Computed values

When NaScCoH5 in P4/nmm is calculated with r2SCAN, the net spin moment is 0.00 Bohr magnetons per atom.
We ran PBEsol on TiHf2O6 in C222 and found that its polycrystalline shear modulus in the Voigt-Reuss-Hill approximation is 8.92 GPa, its modulus of elasticity (Hill average) is 25.75 GPa, its νH is 0.443, its speed of sound (longitudinal, polycrystalline) is 4.619 km s⁻¹ and its transverse sound velocity vt of the polycrystalline aggregate is 1.482 km s⁻¹.
When CrVO3 in Pnma is calculated with r2SCAN+U, the largest atom-resolved magnetic moment is 2.45 μ_B, the saturation magnetic polarisation Js is 1.21 T and the E(lowest non-FM order) − E(FM) is 3.2 meV per magnetic atom.
We ran r2SCAN on Mn5FeCo2As2 in P42/mmc and found that its ρ_calc is 7.18 g/cm^3, its cohesive energy Ec is 3.81 eV atom⁻¹ and its density of states at the Fermi level is 0.39 per eV per atom.
When Al2N in I41/amd is calculated with PET-OMat-S (machine-learned potential) (remark: without LO-TO splitting), the top zone-centre optical mode is 692 cm-1.
When zincblende cadmium monosulfide (-1.2% equibiaxial strain in (001)) is calculated with PBEsol, the directionally averaged hole effective mass (harmonic mean) is 0.262 mₑ, the polycrystalline shear modulus in the Voigt-Reuss-Hill approximation is 17.15 GPa, the modulus of elasticity (Hill average) is 47.17 GPa, the energy relative to the unstrained structure is 1.104 meV atom⁻¹ and the mean in-plane stress (negative in compression) is -0.545 GPa. In the lab, unstrained CdS (hexagonal, P63mc) shows a shear modulus of 15 GPa (293 K, polycrystal average from single-crystal data) and a Young's modulus of 42 GPa (polycrystal, 293 K). In the lab, unstrained CdS (wurtzite, zincblende) shows a hole mass of 0.8 m_e (300 K).
We ran WC on WHfN2 in P-6m2 and found that its electronic DOS in a window of about ±0.2 eV centered on the Fermi energy is 0.168 states/eV per atom and its mean Fermi velocity ⟨vF⟩ is 2.693 10⁵ m/s.
When GaBAs2 in P-4m2 ((001) in-plane biaxial strain of +2%, no out-of-plane cell relaxation) is calculated with PBEsol, the theoretical minimum vertical band gap is 0.551 eV.
We ran r2SCAN on monoclinic potassium hexafluoroyttrate and found that its ρ_calc is 2.87 g/cm^3, its E_hull (compound itself excluded from the hull) is 22 meV atom⁻¹ and its cohesive energy Ec is 4.77 eV atom⁻¹.
We ran r2SCAN on fcc Ir in Fm-3m (+1.2% uniaxial strain along [001]) and found that its electronic DOS in a window of about ±0.2 eV centered on the Fermi energy is 0.877 states/eV per atom, its mean Fermi velocity ⟨vF⟩ is 8.225 10⁵ m/s, its free-carrier plasma energy averaged over all directions is 10.68 eV, its in-plane Drude plasma frequency is 10.65 eV, its ωp ∥ c is 10.75 eV and its orientation-averaged ρλ product is 3.758 10⁻¹⁶ Ω m². In experiments on Ir (Fm-3m), the product of resistivity and mean free path is 3.8 10⁻¹⁶ Ω m² (film, 295 K, by Fuchs' model, Fuchs-Sondheimer fit of resistivity against thickness).
When Li4Mg3Hg2 in C2/m is calculated with r2SCAN, the E_f is -0.22 eV atom⁻¹.
When W3Mo in P42/mmc is calculated with r2SCAN, the theoretical bandgap is 0.00 eV.